Calculated properties

crystal & symmetry & case & experiment & theory & result \\
\hline
ReB4 & P63/mmc & - & - & GGA-PBE & stiffness matrix element C33 1006 GPa; stiffness matrix element C44 174 GPa; stiffness matrix element C66 222 GPa \\
TaMoCN & P-3m1 & - & - & HSE06 & stiffness matrix element C33 840.2 GPa; stiffness matrix element C44 281.4 GPa; VRH Poisson's ratio 0.221; isotropic aggregate V$_P$ 7.498 km s⁻¹; polycrystalline shear wave velocity 4.488 km s⁻¹; Debye temperature from elastic constants 674.4 K \\
CdCr$_2$Se$_4$ spinel & - & - & - & revTPSS & stiffness matrix element C33 91.8 GPa; stiffness matrix element C44 33.1 GPa; stiffness matrix element C66 33.1 GPa \\
scheelite-type LiGdF$_4$ & - & - & - & vdW-DF3-opt2 & stiffness matrix element C33 154 GPa; stiffness matrix element C44 36.6 GPa; stiffness matrix element C66 24.3 GPa \\
NaSr$_3$Pd & I4mm & - & - & r²SCAN & stiffness matrix element C33 17.94 GPa; stiffness matrix element C44 6.70 GPa; VRH Poisson's ratio 0.259; isotropic aggregate V$_P$ 2.945 km s⁻¹; polycrystalline shear wave velocity 1.680 km s⁻¹; Debye temperature from elastic constants 157.8 K \\
trigonal Mg$_3$Bi$_2$ & - & - & - & GGA-PBE & stiffness matrix element C33 66.4 GPa; stiffness matrix element C44 12.4 GPa; stiffness matrix element C66 14.0 GPa \\
GaSb & - & - & C44 44.8 GPa (single crystal, 298 K, adiabatic) & SCAN & stiffness matrix element C33 86.7 GPa; stiffness matrix element C44 43.3 GPa; stiffness matrix element C66 43.3 GPa \\
Rh2CuAl2 & P3m1 & - & - & GGA-PBEsol & stiffness matrix element C33 300.0 GPa; stiffness matrix element C44 34.95 GPa; orientationally averaged unscreened plasma frequency 4.272 eV; intraband plasma frequency ω$_p$ (E ∥ ab) 4.654 eV; c-axis unscreened plasma energy 3.383 eV; mean ρ$_0$ × λ over crystal directions 14.97 10⁻¹⁶ Ω m² \\
Si$_2$ON$_2$ & Cmc2$_1$ & - & - & PBE+D3 & stiffness matrix element C33 306 GPa; stiffness matrix element C44 133 GPa; stiffness matrix element C66 72.3 GPa \\
C15 CaAl2 & Fd-3m & - & - & vdW-DF3-opt2 & stiffness matrix element C33 117 GPa; stiffness matrix element C44 41.7 GPa; stiffness matrix element C66 41.7 GPa \\
ZrTaSe2Te2 & P-3m1 & - & - & HSE06+D3(BJ) & stiffness matrix element C33 80.50 GPa; stiffness matrix element C44 32.38 GPa; VRH Poisson's ratio 0.176 \\
Y$_4$AuHg & P4/mmm & in the Y$_4$AuZn lattice & - & r²SCAN & stiffness matrix element C33 77.28 GPa; stiffness matrix element C44 37.94 GPa; VRH Poisson's ratio 0.321; isotropic aggregate V$_P$ 3.581 km s⁻¹; polycrystalline shear wave velocity 1.840 km s⁻¹; Debye temperature from elastic constants 204.8 K \\
Nb$_{10}$Sn$_7$ & P$\bar{3}$1m & in the Nb$_{10}$Pb$_7$ lattice & - & GGA-PBEsol & stiffness matrix element C33 97.86 GPa; stiffness matrix element C44 55.91 GPa; VRH Poisson's ratio 0.278; isotropic aggregate V$_P$ 4.329 km s⁻¹; polycrystalline shear wave velocity 2.399 km s⁻¹; Debye temperature from elastic constants 290.1 K \\
Zr$_2$NbMo$_3$ & R$\bar{3}$m & - & - & GGA-PBEsol & stiffness matrix element C33 274.4 GPa; stiffness matrix element C44 54.43 GPa; VRH Poisson's ratio 0.354; isotropic aggregate V$_P$ 5.599 km s⁻¹; polycrystalline shear wave velocity 2.660 km s⁻¹; Debye temperature from elastic constants 338.5 K \\
B$_6$O & R$\bar{3}$m & - & - & rVV10 & stiffness matrix element C33 462 GPa; stiffness matrix element C44 179 GPa; stiffness matrix element C66 233 GPa \\
rhombohedral Bi$_2$Te$_3$ & R$\bar{3}$m & - & C33 52 GPa (Brillouin scattering near the c axis), C44 27.38 GPa (single crystal, 300 K), C66 23.35 GPa (single crystal, 300 K, sound velocity) & GGA-PBE & stiffness matrix element C33 9.2 GPa; stiffness matrix element C44 7.3 GPa; stiffness matrix element C66 20.2 GPa \\
VCo$_3$Ga$_4$ & P4/mmm & - & - & GGA-PBEsol & stiffness matrix element C33 226.0 GPa; stiffness matrix element C44 127.2 GPa; VRH Poisson's ratio 0.309; isotropic aggregate V$_P$ 5.832 km s⁻¹; polycrystalline shear wave velocity 3.063 km s⁻¹; Debye temperature from elastic constants 445.5 K \\
Nb4InAlC2 & P-6m2 & - & - & GGA-PBEsol & stiffness matrix element C33 297.6 GPa; stiffness matrix element C44 129.2 GPa; VRH Poisson's ratio 0.237; isotropic aggregate V$_P$ 6.660 km s⁻¹; polycrystalline shear wave velocity 3.908 km s⁻¹; Debye temperature from elastic constants 524.1 K \\
WPd3 & P63/mmc & - & - & GGA-PBEsol & stiffness matrix element C33 446.4 GPa; stiffness matrix element C44 78.14 GPa; VRH Poisson's ratio 0.326; isotropic aggregate V$_P$ 5.188 km s⁻¹; polycrystalline shear wave velocity 2.637 km s⁻¹; Debye temperature from elastic constants 359.9 K \\
Zr3Ti3Sn2Ga & P-62m & - & - & GGA-PBEsol & stiffness matrix element C33 156.4 GPa; stiffness matrix element C44 88.74 GPa; VRH Poisson's ratio 0.266; isotropic aggregate V$_P$ 5.565 km s⁻¹; polycrystalline shear wave velocity 3.142 km s⁻¹; Debye temperature from elastic constants 386.1 K \\
CsTlBr$_2$ & R$\bar{3}$m & - & - & GGA-PBEsol & stiffness matrix element C33 20.69 GPa; stiffness matrix element C44 12.10 GPa; VRH Poisson's ratio 0.328; isotropic aggregate V$_P$ 2.217 km s⁻¹; polycrystalline shear wave velocity 1.123 km s⁻¹; Debye temperature from elastic constants 109.1 K \\
LiF & - & - & C44 62 GPa (single crystal) & HSE06 & stiffness matrix element C33 123 GPa; stiffness matrix element C44 66.2 GPa; stiffness matrix element C66 66.2 GPa \\